Computed values

Ca2Pt7GaP3 (I-4m2, tetragonal)
functional: r2SCAN
real part of the dielectric function at 633 nm: -1.6
imaginary permittivity ε″ at 633 nm: 24

FeAs4 (C2/c, monoclinic)
functional: r²SCAN with spin–orbit coupling
electronic band gap at the r2SCAN+SOC level: 0.49 eV

P63/mmc Ti2InN(0001) on P-6m2 MoC(10-11)
functional: r²SCAN+rVV10
work of separation (WoS): 4.76 J m-2
closest atomic contact across the interface: 2.26 angstrom
work function of Ti2InN minus that of MoC: 0.884 eV

Sr2MgPt4Si3 (P-4m2, tetragonal)
functional: r2SCAN
width of the hyperbolic region: 0.00 eV
avg. Im ε_inter for λ from 800 to 2500 nm: 36

VMoAu (C2/m, monoclinic)
functional: r2SCAN
N(EF) including spin-orbit coupling: 0.54 per eV per atom

Sr3In(BO3)3 (R-3, rhombohedral), holes
functional: r²SCAN with spin–orbit coupling
remark: The holes are so heavy that they may hop rather than move in bands, which the calculation assumes
peak τ-scaled power factor σS²/τ at 300 K: 8.6 ×10¹⁰ W/(m K² s)
peak τ-scaled power factor σS²/τ at 600 K: 8.0 ×10¹⁰ W/(m K² s)
peak τ-scaled power factor σS²/τ at 900 K: 6.9 ×10¹⁰ W/(m K² s)

indium(III) phosphide (InP), H–N complex (H(i)–N(P))
functional: HSE06
charge-state transition level (+1/0) referenced to the VBM: 1.30 eV
donor ionization energy (+1/0): 0.05 eV

Cu3TeS2 (C2/m, monoclinic)
functional: r2SCAN
N(EF) including spin-orbit coupling: 0.53 per eV per atom

BaPtSi (P213), (100) surface
functional: r2SCAN
surface energy σ: 1.05 J m-2

SrCu4In2 (I4/mcm)
functional: r2SCAN
volume-normalised absorption cross-section of a small spherical particle in water over 400–700 nm: 21 μm²/μm³
volume-normalised absorption cross-section of a small spherical particle in water over 700–1350 nm: 6.1 μm²/μm³

C13H15N3O3 (Cc, monoclinic)
functional: r²SCAN+rVV10
density-of-states mass of conduction electrons: 9.6 m_e
effective DOS Nc (T = 300 K): 7.4e+20 per cm³
energy separation between the two lowest conduction bands: 0.00 eV
effective mass of a hole (m*h): 13 m_e
valence-band density-of-states effective mass: 13 m_e
valence-band effective DOS at 300 K: 1.1e+21 per cm³

Ni6ZnSn (P-6m2)
functional: r2SCAN
remark: metallic, and in good metals electrons carry most of the heat
bulk/shear modulus ratio: 2.45
longitudinal speed of sound: 5.50 km/s
transverse wave speed cT: 2.83 km/s
average elastic wave velocity vm: 3.17 km/s
Debye temperature: 413 K
amorphous limit of the lattice thermal conductivity: 1.2 W/m-K

MgAg2Zn3 (C2/m)
functional: r2SCAN
Zn–Zn nearest-neighbor distance: 2.68 angstrom
distance between the nearest silver and zinc atoms: 2.70 angstrom
distance between the nearest magnesium and silver atoms: 2.76 angstrom

Ru2MnGe (Fm-3m, cubic)
functional: vdW-DF3-opt2
m_spin(Mn): 2.97 Bohr magnetons
experimental value: ordered moment 3.8 μB (for Mn, neutron diffraction)

Ta2RuN3 (P-62m, hexagonal)
functional: r²SCAN+SOC
D(E) averaged from about 0.2 eV below to about 0.2 eV above EF: 0.366 states/eV per atom

Sc2GeO5 (C2/c)
functional: r2SCAN
distance between the nearest germanium and oxygen atoms: 1.73 angstrom
distance between the nearest scandium and oxygen atoms: 1.99 angstrom

HfPt2Zn3 (P6/mmm, hexagonal)
functional: r2SCAN
average QTAIM atomic volume of Hf: 16.0 Å^3
average QTAIM atomic volume of Pt: 20.3 Å^3
average QTAIM atomic volume of Zn: 12.8 Å^3

C12H8Cl2CuN4 (P21/c)
functional: r²SCAN+rVV10 shifted to the HSE06 gap
refractive index in the long-wavelength limit: 1.79
high-frequency dielectric constant: 3.19
index of refraction at 589 nm: 1.83
double refraction at long wavelengths: 0.284
birefringence (λ = 589 nm): 0.304
Abbe number: 27

SrAg3Co4O12 (Im-3, cubic)
functional: r2SCAN
site-averaged Co spin moment (incl. induced contributions): 1.74 Bohr magnetons

Tl2Te3O7 (P-1, triclinic), 300 K
functional: r2SCAN
median MFP of heat-carrying phonons: 1.5 nm
median group velocity vg of the heat carriers: 1.2 km/s
median lifetime of heat-carrying phonons: 2.1 ps

1T-HfTe2 (P-3m1), dilute Cu solute
functional: r²SCAN+rVV10
remark: it replaces Hf; with a chemical potential of -2.89 eV for the replaced atom
dissolution energy from the elemental solute: 1.16 eV

NiAg (Pmma, orthorhombic), treated as non-magnetic
functional: PBEsol
lattice parameter a: 4.361 angstrom
unit-cell parameter b: 2.679 angstrom
c-axis lattice parameter: 4.617 angstrom
D_calc: 10.26 g/cm³
⟨dNN⟩: 2.597 angstrom

4H-carborundum, vacancy–Ga complex (V(Si)–Ga(Si))
functional: HSE06
remark: Ga_Si–v_Si(0) can rearrange into a lower defect; Ga_Si–v_Si can rearrange into a lower defect
net spin moment at charge 0: 1 Bohr magnetons

Pt2IrO6 (C2/m, monoclinic)
functional: r²SCAN+rVV10
exfoliation energy: 27.8 meV Å⁻²
E_exfol/atom: 78 meV atom⁻¹
exfoliation energy from a more stable stacking: 28.9 meV Å⁻²

Cs2BaPb2Te4 (C2/m, monoclinic), shear strain of +3.6% between the [001] and [010] directions
functional: PBEsol
calculated min. direct gap: 0.829 eV

CH3LiO3 (Pna21)
functional: r²SCAN+rVV10
Bader partial charge averaged over Li sites: 0.90 e
Bader partial charge averaged over H sites: 0.44 e
Bader partial charge averaged over C sites: 1.73 e
Bader partial charge averaged over O sites: -1.32 e

La4RuIn12 (Im-3m, cubic)
functional: r2SCAN
G: 34.5 GPa
Young's modulus: 87.8 GPa
lateral contraction ratio ν: 0.27
D_calc: 7.69 g/cm³
bulk modulus B: 64.2 GPa
universal anisotropic index: 0.00

CaPS3 (R-3, rhombohedral), two-dimensional crystal, 3L
functional: LDA
calculated min. direct gap: 2.681 eV

GeRuSe (Pmn2_1, orthorhombic)
functional: r2SCAN
remark: signs depend on the cell's orientation
electronic contribution to the Pockels coefficient r33: 2.93 pm/V
electronic contribution to the Pockels coefficient r51: 0.93 pm/V
electronic contribution to the Pockels coefficient r13: 1.24 pm/V
electronic contribution to the Pockels coefficient r42: -0.14 pm/V
electronic contribution to the Pockels coefficient r23: -0.15 pm/V

TaMoN (001) [P4/nmm] on tantalum carbide (100) [Fm-3m]
functional: r²SCAN+rVV10
work of separation (WoS): 3.81 J m-2
closest atomic contact across the interface: 2.20 angstrom
work function of TaMoN minus that of TaC: -0.78 eV

Ti2Pd3 (Cmcm), neutral Ti vacancy, Ti-rich
functional: r2SCAN
unrelaxed defect formation energy: 2.72 eV

RbHgNpTe3 (Cmcm)
functional: r²SCAN+rVV10 shifted to the HSE06 gap
calculated energy difference ΔE (absorption onset minus band gap): 0.65 eV
direct absorption onset at α = 10 μm⁻¹: 2.06 eV